Simulation summary

- Ti2NbCu (#123): r²SCAN energy above the convex hull 78 meV atom⁻¹, cohesive energy Ec 4.93 eV per atom, electronic density of states at the Fermi level N(EF) 1.06 per eV per atom, unrenormalised electronic heat capacity coefficient 9.96 mJ/(mol K²), calculated density 6.59 g/cm^3
- IrMn (#123): PBEsol+DMFT linear specific heat coefficient γ 22.32 mJ/(mol K²)
- AuSn2 (#140): r²SCAN energy above the convex hull 139 meV atom⁻¹, cohesive energy Ec 3.27 eV per atom, electronic density of states at the Fermi level N(EF) 0.35 per eV per atom, unrenormalised electronic heat capacity coefficient 2.49 mJ/(mol K²), calculated density 10.04 g/cm^3, spin-orbit-corrected formation energy per atom 0.049 eV per atom [experiment: AuSn2 (ε, Pbca): formation enthalpy -42.43 kJ/mol (273 K); AuSn2 (ε, orthorhombic, Pbca): density 10.07 g/cm³]
- Hf2BiSb (#99): r²SCAN energy above the convex hull 85 meV atom⁻¹, cohesive energy Ec 4.75 eV per atom, electronic density of states at the Fermi level N(EF) 0.58 per eV per atom, unrenormalised electronic heat capacity coefficient 5.48 mJ/(mol K²), calculated density 11.32 g/cm^3, spin-orbit-corrected formation energy per atom -0.360 eV per atom
- V8Co (I4/mmm): PBEsol+DMFT linear specific heat coefficient γ 34.587 mJ/(mol K²)
- TlUO3 (Pm-3m): harmonic phonons (r2SCAN, with PBEsol+U's Born charges) r²SCAN-calculated S_vib at 298 K 160.0 J/(mol K), harmonic heat capacity CV at 298 K (r2SCAN) 110.5 J/(mol K), highest optical phonon frequency at the Gamma point calculated with r2SCAN without LO/TO splitting 396 cm^-1, wavenumber of the largest imaginary mode at the r²SCAN level (written as negative, 0 if absent) 0 cm^-1, r2SCAN frequency of the lowest optical mode at Γ (negative values denote imaginary frequencies) 62 cm^-1, avg. phonon freq. (DFT, r2SCAN) 220 cm^-1
- NiAu3 (#123): PBEsol+DMFT linear specific heat coefficient γ 7.480 mJ/(mol K²)
- Ti2NbP2 (#127): r²SCAN energy above the convex hull 74 meV atom⁻¹, cohesive energy Ec 5.63 eV per atom, electronic density of states at the Fermi level N(EF) 0.60 per eV per atom, unrenormalised electronic heat capacity coefficient 7.10 mJ/(mol K²), calculated density 5.65 g/cm^3
- Li3CdGa (#11): r²SCAN energy above the convex hull 12 meV atom⁻¹, cohesive energy Ec 2.01 eV per atom, electronic density of states at the Fermi level N(EF) 0.24 per eV per atom, unrenormalised electronic heat capacity coefficient 2.80 mJ/(mol K²), calculated density 4.05 g/cm^3
- Nb3Au (Pm-3n): GGA-PBEsol average linear thermal expansion coefficient at 300 K 7.502 ppm/K, Grüneisen γ(300 K) 1.909, heat capacity at constant pressure (300 K) 100.48 J/(mol K), 298.15 K entropy 149.28 J/(mol K)
- magnesium aluminium oxide spinel (MgAl2O4) (#227): a learned potential, quasi-harmonic to first order, at constant pressure, without any electrons' part, on a structure that the potential relaxed and DFT didn't Cp at 300 K (MLIP) 114.8 J/(mol K) [experiment: heat capacity 115.9 J/(mol K) (298.15 K, evaluated compilation)]
- TiMoCo3Ga3 (#115): PBEsol+DMFT linear specific heat coefficient γ 15.144 mJ/(mol K²)
- Zr2TiSi2 (#127): r²SCAN energy above the convex hull 21 meV atom⁻¹, cohesive energy Ec 5.98 eV per atom, electronic density of states at the Fermi level N(EF) 0.39 per eV per atom, unrenormalised electronic heat capacity coefficient 4.60 mJ/(mol K²), calculated density 5.35 g/cm^3
- C4H14MnN8O6 (#2): r2SCAN+rVV10 CV,m at 50 K 73 J/(mol K), CV,m at 100 K 158 J/(mol K), CV,m at 200 K 267 J/(mol K), CV,m at 298 K 356 J/(mol K), CV,m at 600 K 538 J/(mol K), CV,m at 1000 K 653 J/(mol K)
- CaFe3Ge2 (#194): r²SCAN energy above the convex hull 50 meV atom⁻¹, cohesive energy Ec 4.23 eV per atom, electronic density of states at the Fermi level N(EF) 0.61 per eV per atom, unrenormalised electronic heat capacity coefficient 8.64 mJ/(mol K²), calculated density 5.91 g/cm^3
- GdCo2B2C (#139), (100) surface plane, 3.5 Å slab: PBEsol+DMFT linear specific heat coefficient γ 16.650 mJ/(mol K²)